Q: What does r²SCAN give for FrRbCu2Te2(010) (space group Cm, monoclinic) (film thickness 4.3 Å)?
A: The calculated direct gap Eg,dir is 1.847 eV.

Q: What does r2SCAN+rVV10 give for GST124 (space group Pbam, orthorhombic)?
A: The second-order elastic constant C11 is 32.4 GPa, the second-order elastic constant C12 is 9.6 GPa, the second-order elastic constant C13 is 14.1 GPa, the second-order elastic constant C22 is 27.0 GPa, the second-order elastic constant C23 is 11.4 GPa and the second-order elastic constant C33 is 62.3 GPa.

Task: estimate the HSE06+D3(BJ) result for 1T-niobium disulphide (space group P-3m1, trigonal).
Answer: calculated energy gap 0.00 eV
In experiments on NbS2 (P63/mmc), the band gap is 0 eV (a metal, no gap).

Q: What does r2SCAN+rVV10 and r2SCAN give for BaMgTe2 (space group Pnma, orthorhombic)?
A: The electron–LO-phonon coupling constant αe is 1.92, the conduction-band polaron binding energy is 37 meV, the polaronic electron mass is 0.60 m0, the Fröhlich polaron coupling constant for holes is 2.93, the polaron binding energy for holes is 58 meV and the mean polar LO phonon energy is 19 meV.

Task: estimate the r²SCAN result for spinel CdRh2O4(100) (terminated by half a plane of Cd, with 2 O beneath).
Answer: surface energy per unit area 1.66 J/m²

Q: What does r²SCAN give for potassium scandium diphosphate (space group P21/c, monoclinic)?
A: The EFG Vzz (K) is -1.23 ×10²¹ V/m², the asymmetry parameter of the electric field gradient at K is 0.55, the K quadrupolar coupling constant CQ (absolute value) is 1.79 MHz, the maximum potassium nuclear quadrupole resonance (NQR) frequency is 0.939 MHz, the EFG Vzz (Sc) is 1.55 ×10²¹ V/m² and the asymmetry parameter of the electric field gradient at Sc is 0.51.

Q: What does r²SCAN give for Co3Ni (space group Pm-3m)?
A: The formation enthalpy is -0.01 eV atom⁻¹.

Q: What does r2SCAN+rVV10 give for RbNaLiBi (space group R3m, rhombohedral)?
A: The energy above the convex hull is 56 meV/atom, the atomisation energy per atom is 2.03 eV atom⁻¹, the density is 3.67 g cm⁻³ and the heat of formation with spin-orbit effects included is -0.489 eV atom⁻¹.